Calculated properties

DFT-HSE06 predicts that Ga₅InSb₆ (P3m1, trigonal) (biaxial ε∥ = -2%, (101̄0) plane) has a calculated energy gap of 0.21 eV.
HISS gives RhV (Cmmm, orthorhombic) (biaxial ε∥ = +3%, (100) plane) a calculated energy gap of 0.00 eV.
DFT-HSE06 predicts that Al₂Ga₅Sb₇ (I4̄m2, tetragonal) (uniaxial [001] strain of +1.2%) has a calculated energy gap of 1.06 eV.
HSE06+D3 predicts that β-InSe (P63/mmc) (+2% uniaxial strain along [0001]) has a calculated energy gap of 1.41 eV. Experiment gives InSe (P63/mmc) a band gap of 1.34 eV (as the energy of the lowest free exciton, at 17 K, by optical absorption, on a single crystal).
DFT-HSE06 gives ordered In₀.₈₇₅Al₀.₁₂₅Sb (Amm2, orthorhombic) (uniaxial [010] strain of -2%) a calculated energy gap of 0.47 eV.
DFT-HSE06 gives CoIKO₆ (P312, trigonal) a calculated energy gap of 3.11 eV.
LDA (VWN) gives nickel gallium sulfide (C2/m, monoclinic) a calculated energy gap of 0.00 eV. In experiments on NiGa2S4 (trigonal layered, P-3m1), the optical gap is 1.5 eV (single crystal, reflectance with Kramers-Kronig analysis).
DFT-HSE06 gives TlNpTiO6 (P312) a calculated energy gap of 2.29 eV.
DFT-HSE06 gives Bi₆CoO₁₂ (P1̄, triclinic) a calculated energy gap of 0.97 eV.
DFT-HSE06 gives FNb₃O₇ (Pnma, orthorhombic) a calculated energy gap of 3.82 eV. In the lab, FNb3O7 (Cmmm) shows a band gap of 3.39 eV (powder, UV-Vis diffuse reflectance).
AM05 predicts that Au₅BaMg₅Sr (Pmmm, orthorhombic) has a calculated energy gap of 0.00 eV.
PBE0 predicts that wurtzite-derived N₃PZn₂ has a calculated energy gap of 4.89 eV. Experimentally, N3PZn2 (Cmc21) has a band gap of 3.8 eV (powder, 295 K, diffuse reflectance).
DFT-HSE06 gives Mg₄PtRuSi₂ (P6̄m2, hexagonal) a calculated energy gap of 0.00 eV.
N12-SX gives a (100) film of BaCuSF (about 8 Å thick, with Cl for the outermost F) a calculated energy gap of 2.64 eV.
DFT-HSE06 predicts that Cs2Am(AsO4)2 (I41/amd) has a calculated energy gap of 2.01 eV.
DFT-HSE06 predicts that ferroelectric lithium niobate has a calculated energy gap of 5.03 eV. As measured, it has a band gap of 4.0 eV (approximate value).
HSEsol predicts that ordered Sr₀.₂₅Ca₀.₇₅Po (Pm3̄m, cubic) (biaxial ε∥ = +1.5%, (110) plane) has a calculated energy gap of 2.05 eV.
r2SCAN+rVV10 predicts that S₇TiWZr (Pmma, orthorhombic) has a calculated energy gap of 0.00 eV.
DFT-HSE06 gives BaMnO₆Pt (P312, trigonal) a calculated energy gap of 1.24 eV.
DFT-r2SCAN predicts that ScTaRh2Bi2 (Pmn21) has a calculated energy gap of 0.84 eV.
DFT-HSE06 gives AlCr₄S₈ (F4̄3m, cubic) a calculated energy gap of 0.00 eV.
HSE06 with spin-orbit coupling gives BiOTe₂ (C2, monoclinic) a calculated energy gap of 0.97 eV.
DFT-HSE06 gives BCl₁₂Gd₆ (R3̄, rhombohedral) a calculated energy gap of 0.39 eV.
AM05 gives Ba3SrZnAu (Pmm2) a calculated energy gap of 0.00 eV.
DFT-HSE06 gives Cd₂N₃Ta (C2/m, monoclinic) a calculated energy gap of 2.17 eV.
r2SCAN+U predicts that F₆FeMn (P2/c, monoclinic) has a calculated energy gap of 0.96 eV.
DFT-HSE06 predicts that Cs₄F₃O₂ (C2/c, monoclinic) has a calculated energy gap of 2.62 eV.
GW (G0W0 from HSE06) predicts that Br₆Mg₂Mn (R3̄, rhombohedral) has a calculated energy gap of 6.13 eV.
DFT (LDA) gives zirconium triselenide (P2₁/m, monoclinic) a calculated energy gap of 0.20 eV. Measurements on ZrSe3 (P21/m) find an optical gap of 1.25 eV (ZrSe3 type).
r2SCAN+rVV10 gives K4GeSe4 (P-43n) a calculated energy gap of 2.62 eV. Measurements on K4GeSe4 (cubic) find a band gap of 2.46 eV.
DFT-HSE06 predicts that As₂AuBi (C2/m, monoclinic) has a calculated energy gap of 0.00 eV.
DFT-HSE06 gives Li₂NaPaS₄ (P2/m, monoclinic) a calculated energy gap of 2.64 eV.